{"formula": "KF3 (potassium fluoride)", "sg": "R-3m, No. 166", "xc": "PBEsol, harmonic", "top-to-bottom frequency ratio of the lowest-lying gap in the PBEsol phonon spectrum (1 when there is no gap)": 1.45, "E_ZPE from PBEsol phonons [meV per atom]": 38.2, "vibrational contribution to the entropy at T = 298 K from DFT-PBEsol [J/(mol K)]": 131.2, "constant-volume heat capacity at 298 K (PBEsol, harmonic approximation) [J/(mol K)]": 89.6}
{"formula": "γ-MoC", "sg": "P-6m2", "xc": "PBEsol", "S at 298.15 K [J/(mol K)]": 26.30, "measured": "MoC (phase not stated): standard entropy 8.2 cal/(mol K) (298 K)"}
{"formula": "ordered Cd0.5Zn0.5Te", "sg": "P3m1, No. 156", "xc": "PBEsol", "lowest zone-centre optic mode frequency (negative when imaginary) [cm⁻¹]": 31.76, "mean linear thermal expansivity at room temperature [ppm/K]": 6.263, "linear thermal expansion coefficient perpendicular to the c axis at room temperature [ppm/K]": 6.712, "average Grüneisen parameter at room temperature": 0.651, "heat capacity C_p at room temperature [J/(mol K)]": 48.60, "S at 298.15 K [J/(mol K)]": 89.34}
{"formula": "NaBeAs (sodium beryllium arsenide)", "sg": "P6_3/mmc, No. 194", "case": "element: Na", "xc": "PBEsol, harmonic", "top-to-bottom frequency ratio of the lowest-lying gap in the PBEsol phonon spectrum (1 when there is no gap)": 1.29, "E_ZPE from PBEsol phonons [meV per atom]": 47.9, "vibrational contribution to the entropy at T = 298 K from DFT-PBEsol [J/(mol K)]": 82.8, "phonon band centre of the Na sublattice (DFT-PBEsol) [cm⁻¹]": 147, "mean force constant of Na (PBEsol) [N/m]": 31, "single-axis r.m.s. vibration amplitude of sodium at 0 K calculated with the PBEsol functional [Å]": 0.0726}
{"formula": "rock-salt KCl", "sg": "Fm-3m", "xc": "LDA", "mean linear thermal expansivity at room temperature [ppm/K]": 29.68, "average Grüneisen parameter at room temperature": 1.528, "heat capacity C_p at room temperature [J/(mol K)]": 50.18, "S at 298.15 K [J/(mol K)]": 77.90, "measured": "linear thermal expansion coefficient 37.1 10⁻⁶/K (300 K), Grüneisen parameter 1.6 (298.15 K, thermodynamic), heat capacity 51.3 J/(mol K) (298 K), standard entropy 82.68 J/(mol K) (298 K)"}
{"formula": "Ta-Os compound Ta3Os", "sg": "Pm-3n, No. 223", "xc": "PBEsol, quasi-harmonic to first order, at constant pressure", "PBEsol specific heat at constant pressure at room temperature [J/(mol K)]": 98.0}
{"formula": "La-Zn-Sn compound LaZnSn", "sg": "P6_3/mmc, No. 194", "xc": "a learned potential, harmonic, at constant volume, on a structure that the potential relaxed and DFT didn't", "MLIP harmonic C_V(298 K) [J/(mol K)]": 72.6}
{"formula": "Ru2TaGe", "sg": "C2/m", "xc": "a learned potential, harmonic, at constant volume, on a structure that the potential relaxed and DFT didn't", "MLIP harmonic C_V(298 K) [J/(mol K)]": 94.0}
{"formula": "Hf3GeO8", "sg": "Immm, No. 71", "xc": "PBEsol", "mean linear thermal expansivity at room temperature [ppm/K]": 3.554, "average Grüneisen parameter at room temperature": 0.867, "heat capacity C_p at room temperature [J/(mol K)]": 228.5, "S at 298.15 K [J/(mol K)]": 230.5}
{"formula": "ternary skutterudite Ge3Ir2Se3", "case": "element: Ge", "xc": "r²SCAN+rVV10, harmonic", "upper edge divided by lower edge of the lowest-frequency gap in the r2SCAN phonon spectrum (set to 1 without a gap)": 1.05, "r2SCAN ZPE [meV per atom]": 34.4, "r2SCAN phonon entropy S_ph(298 K) [J/(mol K)]": 244.8, "average vibrational frequency of Ge (r2SCAN) [cm⁻¹]": 199, "mean force constant of Ge (r2SCAN) [N/m]": 195, "RMS displacement of Ge along one axis at 0 K (r2SCAN) [Å]": 0.0377}
{"formula": "PaBO4", "sg": "I41/amd", "xc": "PBEsol, quasi-harmonic to first order, at constant pressure", "PBEsol specific heat at constant pressure at room temperature [J/(mol K)]": 102.0}
{"formula": "zinc-blende ZnS", "sg": "F-43m, No. 216", "xc": "PBEsol", "mean linear thermal expansivity at room temperature [ppm/K]": 6.321, "average Grüneisen parameter at room temperature": 0.774, "heat capacity C_p at room temperature [J/(mol K)]": 45.16, "S at 298.15 K [J/(mol K)]": 58.74, "measured": "linear thermal expansion coefficient 6.2 10⁻⁶/K (zincblende, 300 K), Grüneisen parameter -0.14 (zincblende, low-temperature limit, from thermal expansion), heat capacity 45.19 J/(mol K) (sphalerite, 298.15 K), standard entropy 57.5 J/(mol K) (sphalerite, 298 K)"}
{"formula": "LiH", "sg": "Fm-3m", "xc": "PBEsol", "remark": "doubtful", "mean linear thermal expansivity at room temperature [ppm/K]": 27.61, "average Grüneisen parameter at room temperature": 1.096, "heat capacity C_p at room temperature [J/(mol K)]": 27.40, "S at 298.15 K [J/(mol K)]": 17.974, "measured": "linear thermal expansion coefficient 36 10⁻⁶/K (NaCl type), heat capacity 27.9 J/(mol K) (298.15 K), standard entropy 20.01 J/(mol K) (298 K)"}
{"formula": "Li-Pd compound LiPd", "sg": "P-6m2, No. 187", "xc": "PBEsol", "S at 298.15 K [J/(mol K)]": 54.92}
{"formula": "BaSnSbH", "sg": "R3m, No. 160", "case": "element: Ba", "xc": "a learned potential, harmonic, at constant volume, on a structure that the potential relaxed and DFT didn't", "MLIP harmonic C_V(298 K) [J/(mol K)]": 84.0}
{"formula": "FeSi-type ruthenium monosilicide (RuSi)", "xc": "PET-OMAD-S (machine-learned potential)", "lowest zone-centre optic mode frequency (negative when imaginary) [cm⁻¹]": 138.1, "mean linear thermal expansivity at room temperature [ppm/K]": 5.650, "average Grüneisen parameter at room temperature": 1.213, "heat capacity C_p at room temperature [J/(mol K)]": 43.88, "S at 298.15 K [J/(mol K)]": 48.24}
{"formula": "NaScSi2O6", "sg": "C2/c, No. 15", "xc": "PET-OMAD, quasi-harmonic to first order, at constant pressure (on a structure that the potential relaxed and DFT didn't)", "constant-pressure heat capacity at room temperature from a machine-learning potential [J/(mol K)]": 172}
{"formula": "ordered In0.5Al0.5Sb", "sg": "P-4m2, No. 115", "xc": "PBEsol", "lowest zone-centre optic mode frequency (negative when imaginary) [cm⁻¹]": 48.01, "mean linear thermal expansivity at room temperature [ppm/K]": 4.214, "average Grüneisen parameter at room temperature": 0.495, "heat capacity C_p at room temperature [J/(mol K)]": 47.14, "S at 298.15 K [J/(mol K)]": 77.92}
{"formula": "Zr3AuH2 (zirconium gold hydride)", "sg": "P4_2/mmc, No. 131", "case": "element: H", "xc": "PET-MAD, harmonic (on a structure that the potential relaxed and DFT didn't)", "upper-to-lower edge frequency ratio of the lowest phonon band gap (machine-learning potential, 1 if no gap)": 3.21, "ZPE (MLIP) [meV per atom]": 85.7, "harmonic lattice entropy at 298 K from ML force field phonons [J/(mol K)]": 176.4, "MLIP harmonic C_V(298 K) [J/(mol K)]": 103.2, "centroid of the H partial VDOS from a machine-learned force field (MLFF) [cm⁻¹]": 1153, "rms displacement of H along one axis at 298 K from a machine-learned potential [Å]": 0.154}
{"formula": "L12 TaRh3", "xc": "PBEsol", "mean linear thermal expansivity at room temperature [ppm/K]": 7.077, "average Grüneisen parameter at room temperature": 2.239, "heat capacity C_p at room temperature [J/(mol K)]": 96.96, "S at 298.15 K [J/(mol K)]": 127.08}
{"formula": "Co-Ni-Be compound CoNiBe2", "sg": "Fm-3m, No. 225", "xc": "r²SCAN, harmonic, at constant volume", "r²SCAN-calculated harmonic lattice heat capacity C_v at 298 K [J/(mol K)]": 75.6}
{"formula": "BeTiSi (beryllium titanium silicide)", "sg": "P6_3/mmc, No. 194", "xc": "PBEsol", "lowest zone-centre optic mode frequency (negative when imaginary) [cm⁻¹]": 249.6, "mean linear thermal expansivity at room temperature [ppm/K]": 7.562, "average Grüneisen parameter at room temperature": 1.227, "heat capacity C_p at room temperature [J/(mol K)]": 58.05, "S at 298.15 K [J/(mol K)]": 51.63}
{"formula": "B8Se6S9", "sg": "P6_3/m, No. 176", "xc": "r²SCAN+rVV10, harmonic, at constant volume", "r²SCAN-calculated harmonic lattice heat capacity C_v at 298 K [J/(mol K)]": 426}
{"formula": "ZrBeB (zirconium beryllium boride)", "sg": "P6_3/mmc, No. 194", "xc": "PBEsol, harmonic", "top-to-bottom frequency ratio of the lowest-lying gap in the PBEsol phonon spectrum (1 when there is no gap)": 1.34, "E_ZPE from PBEsol phonons [meV per atom]": 77.3, "vibrational contribution to the entropy at T = 298 K from DFT-PBEsol [J/(mol K)]": 45.6}